{"compound": "Ru3MnTi4", "space_group": "P4/mmm", "method": "r2SCAN meta-GGA", "V_zz at the Mn nucleus [×10²¹ V/m²]": -0.57, "EFG asymmetry (Mn)": 0.00, "absolute value of the nuclear quadrupole coupling constant of manganese [MHz]": 4.55, "highest NQR transition frequency for Mn [MHz]": 1.37}
{"compound": "Sb8Se3S9", "space_group": "P-1", "system": "p-type transport", "method": "r²SCAN with spin–orbit coupling", "remark": "The undoped crystal's own electrons and holes change the coefficient by 10 μV/K or more up to 10¹⁸ per cm³ at 900 K, and the second set's often at heavier doping and lower temperature too. Those values hang on the gap, and on giving electrons and holes the same relaxation time. r2SCAN usually makes a gap too narrow. In the DFT code and without spin-orbit coupling, HSE06 gives these bands a gap of 1.68 eV", "Seebeck coefficient (1e+18 cm⁻³ doping, 600 K) [μV K⁻¹]": 673, "Seebeck coefficient (1e+19 cm⁻³ doping, 600 K) [μV K⁻¹]": 475, "Seebeck coefficient (1e+20 cm⁻³ doping, 600 K) [μV K⁻¹]": 280, "Seebeck coefficient (1e+21 cm⁻³ doping, 600 K) [μV K⁻¹]": 106}
{"compound": "Ni21U2B6", "space_group": "Fm-3m", "method": "r2SCAN meta-GGA", "absorptive part ε_2 of the complex permittivity for 633 nm light": 24}
{"compound": "Ru5NiPd2", "space_group": "I4/mmm", "method": "MS0", "calculated E_g [eV]": 0.00}
{"compound": "NbMnLaBaO6", "space_group": "P1", "method": "r²SCAN+U", "phonon cut-off frequency ν_max [1/cm]": 738, "highest long-wavelength LO phonon frequency ω_LO [1/cm]": 738, "first moment of the normalized phonon density of states [1/cm]": 292, "Debye temp. (from avg. phonon frequency) [K]": 560, "largest phonon band gap [1/cm]": 64, "zero-point vibrational energy [meV per atom]": 54.3}
{"compound": "chalcopyrite copper indium ditelluride", "system": "native indium interstitial (In_i), at the chemical potential limit most favorable to the defect", "method": "r²SCAN+rVV10 with HSE06 band edges", "midgap formation energy [eV]": 2.71}
{"compound": "BaZnS2O8", "space_group": "P-3", "system": "temperature: 300 K", "method": "r2SCAN meta-GGA", "a-axis lattice thermal conductivity [W m-1 K-1]": 1.9, "b-axis lattice thermal conductivity [W m-1 K-1]": 1.9, "LTC along the c-axis [W m-1 K-1]": 1.4}
{"compound": "amorphous B59H41 at 1.820 g/cm³", "method": "r²SCAN+rVV10", "remark": "a learned potential made the glass; the glass is under strong stress", "vibrational specific heat (harmonic, T = 100 K) [J g⁻¹ K⁻¹]": 0.194, "vibrational specific heat (harmonic, T = 150 K) [J g⁻¹ K⁻¹]": 0.410, "vibrational specific heat (harmonic, T = 200 K) [J g⁻¹ K⁻¹]": 0.695, "vibrational specific heat (harmonic, T = 250 K) [J g⁻¹ K⁻¹]": 1.01, "vibrational specific heat (harmonic, T = 300 K) [J g⁻¹ K⁻¹]": 1.31, "vibrational specific heat (harmonic, T = 400 K) [J g⁻¹ K⁻¹]": 1.81}
{"compound": "C12H8CoN8", "space_group": "P-1", "method": "r²SCAN+rVV10", "B/G": 2.47, "longitudinal sound velocity v_L [km s⁻¹]": 3.77, "shear-wave speed c_s [km s⁻¹]": 1.93, "average sound velocity [km s⁻¹]": 2.16, "characteristic Debye temperature Θ [K]": 298, "minimum lattice thermal conductivity κ_min [W m-1 K-1]": 0.91}
{"compound": "In4BaGe2(001) surface", "space_group": "P42/mnm", "system": "6.7 Å thin film", "method": "r2SCAN meta-GGA", "⟨d_NN⟩ [angstrom]": 2.941, "height difference between the highest and lowest nuclei in the film [angstrom]": 4.591, "minimum interatomic distance [angstrom]": 2.833}
{"compound": "rock-salt rubidium fluoride", "space_group": "Fm-3m", "system": "n-type conduction", "method": "HSE06 with spin–orbit coupling", "maximum PF/τ at 300 K [×10¹⁰ W/(m K² s)]": 2.9, "maximum PF/τ at 600 K [×10¹⁰ W/(m K² s)]": 8.1, "maximum PF/τ at 900 K [×10¹⁰ W/(m K² s)]": 15}
{"compound": "a-SiO2/largely crystalline HfO2 stack with a dipole layer of 75% Ca/25% V oxide", "method": "r²SCAN with HSE06's opening", "remark": "a learned potential made the glass", "calculated band gap E_g of the slab [eV]": 3.513}
{"compound": "Yb2(C2O4)(HPO3)2·4H2O", "space_group": "P-1", "method": "r2SCAN meta-GGA", "μ_Yb [Bohr magnetons]": 0.95}
{"compound": "AlGa3Au2", "space_group": "P-4m2", "method": "r2SCAN meta-GGA", "real permittivity ε′ at 633 nm": -4.4, "absorptive part ε_2 of the complex permittivity for 633 nm light": 13}
{"compound": "MnCd4Se4Te", "space_group": "I-4", "method": "PET-OMat-S (machine-learned potential)", "ΔE_f [eV per atom]": -0.55}
{"compound": "Ca2Sr2BaSi2N6", "space_group": "C2/c", "method": "an estimate of Ce³⁺'s light (r²SCAN+U ΔSCF and a learned potential's force constants)", "estimated Ce³⁺ Stokes shift [eV]": 0.70, "estimated bandwidth of each component of the Ce³⁺ emission doublet at 300 K [meV]": 342}
{"compound": "PtS2/InSe van der Waals heterostructure", "method": "r²SCAN+rVV10 with HSE06 band edges", "remark": "this method failed a lab check: barrier for holes", "valence band discontinuity ΔE_v (positive if higher in the bottom layer) [eV]": 0.407}
{"compound": "yttrium oxytungstate", "space_group": "P212121", "method": "r2SCAN meta-GGA", "E_hull [meV per atom]": 25, "E_coh [eV per atom]": 6.99, "crystallographic density D_x [g/cm3]": 6.51, "formation energy E_f calculated with spin–orbit coupling (SOC) [eV per atom]": -3.290, "experimental value": "Y2WO6 (P2/c): formation enthalpy -3.373 eV/atom; Y2WO6 (P21/m): density 6630 kg/m³"}
{"compound": "R3m MoS2(0001) on F-43m CdTe(111)B", "method": "r²SCAN+rVV10 with HSE06 band edges", "valence band discontinuity ΔE_v (positive if higher in the film) [eV]": 0.51, "conduction band discontinuity ΔE_c (positive if higher in the film) [eV]": 0.63}
{"compound": "AlGa2AgY", "space_group": "I-4m2", "method": "r2SCAN meta-GGA", "V_zz at the Y nucleus [×10²¹ V/m²]": 3.12, "EFG asymmetry (Y)": 0.00, "V_zz at the Ag nucleus [×10²¹ V/m²]": -4.13, "EFG asymmetry (Ag)": 0.00, "V_zz at the Ga nucleus [×10²¹ V/m²]": -0.54, "EFG asymmetry (Ga)": 0.48}
{"compound": "AlPd6Fe2", "space_group": "Fmmm", "method": "r2SCAN meta-GGA", "remark": "metallic, and in good metals electrons carry most of the heat", "B/G": 4.00, "longitudinal sound velocity v_L [km s⁻¹]": 4.77, "shear-wave speed c_s [km s⁻¹]": 2.07, "average sound velocity [km s⁻¹]": 2.33, "characteristic Debye temperature Θ [K]": 286, "minimum lattice thermal conductivity κ_min [W m-1 K-1]": 0.84}
{"compound": "SrNi5As3", "space_group": "Cmcm", "method": "r2SCAN meta-GGA", "hyperbolic bandwidth [eV]": 0.00, "average interband contribution to Im(ε) in the 800–2500 nm range": 35}
{"compound": "Hf3Zr2S9Te", "space_group": "Cm", "system": "sheet, 2 layers", "method": "HSE06+D3", "calculated min. direct gap [eV]": 0.805}
{"compound": "LaNbO4 (22-1) covered by AgCuS (100)", "method": "r²SCAN+rVV10 with HSE06 band edges", "valence band discontinuity ΔE_v (positive if higher in the film) [eV]": 2.51, "conduction band discontinuity ΔE_c (positive if higher in the film) [eV]": -1.62}